First-principles data

When Ti4Be5Si3 (Pmn21) is calculated with DFT (r2SCAN), the net magnetic moment is 0.00 μB per atom.

When Cs4CuAuP2 (#12) is calculated with r²SCAN+rVV10 shifted to the HSE06 gap, the calculated onset above band gap is 0.22 eV, the onset of direct absorption at 10 per μm is 2.20 eV, the direct absorption at 589 nm is 8.6 per μm and the efficiency of an ideal solar cell 0.5 μm thick by direct absorption is 25.2 %.

We ran DFT (r2SCAN) on PbCdS2 (#122) and found that its formation energy is -0.59 eV per atom.

As measured, TiFe2 (P63/mmc) has a bulk modulus of 193 GPa (powder, energy-dispersive XRD in diamond anvil cell). We ran DFT (r2SCAN) on C15 TiFe2 (Fd-3m) and found that its shear modulus is 90.6 GPa, its Young's modulus is 225 GPa, its Poisson ratio is 0.24, its density is 6.66 g/cm³, its hydrostatic bulk modulus is 146 GPa and its universal anisotropy index is 0.20.

When CaLa2CoSn (#123) is calculated with DFT (r2SCAN), the states at the Fermi level per eV per atom of its element (Ca 3d) is 0.25, the states at the Fermi level per eV per atom of its element (La 5d) is 0.61, the states at the Fermi level per eV per atom of its element (La 4f) is 0.098, the states at the Fermi level per eV per atom of its element (Co 3d) is 0.19, the states at the Fermi level per eV per atom of its element (Sn 5s) is 0.008 and the states at the Fermi level per eV per atom of its element (Sn 5p) is 0.39.

We ran DFT (r2SCAN) on InGa2P3 (I-4m2) (at 2 GPa) and found that its lowest optical phonon at the zone centre (negative if imaginary) is 72.17 cm⁻¹, its mean lattice thermal conductivity at 300 K is 53.40 W/(m K), its lattice thermal conductivity across the c axis at 300 K is 60.44 W/(m K) and its mean lattice thermal conductivity at 300 K with a single isotope of each element is 56.06 W/(m K).

We ran DFT (r2SCAN) on MnRh2IrS8 (#10) and found that its plasma frequency is 2.09 eV, its rms Fermi velocity is 2.28 ×10⁵ m/s, its resistivity times mean free path is 28.2 ×10⁻¹⁶ Ω m², its lowest plasma frequency is 1.39 eV, its highest plasma frequency is 2.43 eV and its resistivity times mean free path along best axis is 22.9 ×10⁻¹⁶ Ω m².

When neutral interstitial indium (In_i) in RhIn2S4 (#74) (28 atoms/cell) is calculated with MS-B86bl, the density of states within about 0.4 eV of the Fermi level is 0.165 states/eV per atom.

We ran DFT (r2SCAN) on ordered Hg0.5Cd0.5Se (#160) and found that its volume is 29.2 Å³ per atom.

When TiNb2Ge2 (P4/mbm) is calculated with DFT (r2SCAN), the field gradient Vzz (Ti) is -1.29 ×10²¹ V/m², the field gradient's asymmetry (Ti) is 0.00, the quadrupole coupling size (Ti) is 7.68 MHz, the highest NQR line (Ti) is 1.65 MHz, the field gradient Vzz (Nb) is 1.93 ×10²¹ V/m² and the field gradient's asymmetry (Nb) is 0.94.

We ran hybrid DFT (HSE06) on a substitutionally disordered alloy of (SbxRh1−x)2Se3 (x = 0.9585) (#62) and found that its calculated band gap is 1.25 eV.

When the (0001) surface of V3Ru2Fe2 (#166) (film 17.7 angstroms in thickness) is calculated with r²SCAN+rVV10 (remark: doubtful), the net magnetic moment is 0.53 μB per atom.

We ran DFT (PBEsol) on ZrMnGe (#139) and found that its density of states within about 0.2 eV of the Fermi level is 0.724 states/eV per atom, its spin polarisation near the Fermi level is 27.51 %, its shear modulus (Hill average) is 86.76 GPa, its Young's modulus (Hill average) is 219.5 GPa, its elastic constant C11 is 235.4 GPa and its elastic constant C12 is 130.6 GPa.

When ordered Cs0.5Rb1.5Se (#26) (300 K) is calculated with r²SCAN+rVV10, the lattice thermal conductivity within one 100 nm grain (a) is 0.42 W/(m K), the lattice thermal conductivity within one 100 nm grain (b) is 0.48 W/(m K) and the lattice thermal conductivity within one 100 nm grain (c) is 0.39 W/(m K).

When Ti4CoRh3 (#123) is calculated with r²SCAN with spin–orbit coupling, the orbital moments (spins along c, Co) is 0.042 μB and the orbital moments (spins along a, Co) is 0.041 μB.

When AlHf3N5 (#12) is calculated with DFT (r2SCAN), the density is 9.40 g/cm³, the energy above competing phases is 19 meV/atom and the cohesive energy is 6.98 eV/atom.

When ordered Zr0.75Ti0.25N (#166) is calculated with DFT (r2SCAN), the electron phonon coupling lambda is 0.83, the three lowest branches share of lambda is 26 %, the superconducting temperature is 13 K, the superconducting temperature anisotropic is 13 K, the superconducting temperature by McMillan's formula is 14 K and the superconducting temperature by Allen and Dynes formula is 15 K.

When CB electrons in SnS (#2) is calculated with HSE06 with spin–orbit coupling, the highest power factor over relaxation time (with a coefficient of at least 100 microvolt per K, 300 K) is 4.2 ×10¹⁰ W/(m K² s), the highest power factor over relaxation time (with a coefficient of at least 100 microvolt per K, 600 K) is 14 ×10¹⁰ W/(m K² s) and the highest power factor over relaxation time (with a coefficient of at least 100 microvolt per K, 900 K) is 55 ×10¹⁰ W/(m K² s).

When Ti2CuAu (#99) is calculated with DFT (r2SCAN), the interband ε2 (0.5 eV) is 7.9, the interband ε2 (0.75 eV) is 23, the interband ε2 (1 eV) is 33, the interband ε2 (1.25 eV) is 26, the interband ε2 (1.5 eV) is 27 and the interband ε2 (2 eV) is 33.

We ran DFT (r2SCAN) on Sr2ZrNbO6 (#225) and found that its mean Bader charge (Sr) is 1.64 e, its mean Bader charge (Zr) is 2.51 e, its mean Bader charge (Nb) is 2.62 e and its mean Bader charge (O) is -1.40 e.

When CaIrO3F (#34) is calculated with DFT (r2SCAN), the net magnetic moment is 0.00 μB per atom.

We ran DFT (r2SCAN) on HfZrCuZn (#99) and found that its electrons per atom (filled shells, Zn 3d) is 9.9 and its band centre from the Fermi level (filled shells, Zn 3d) is -7.27 eV.

We ran DFT (r2SCAN) on SrRh3Si7 (#167) and found that its nearest neighbours (Rh–Si) is 2.44 Å and its nearest neighbours (Sr–Rh) is 3.10 Å.

When titanium diantimonide (101) on top of hexagonal boron nitride (0001) is calculated with r²SCAN+rVV10 (remark: this method failed a lab check: work of separation), the work of separation is 0.32 J/m².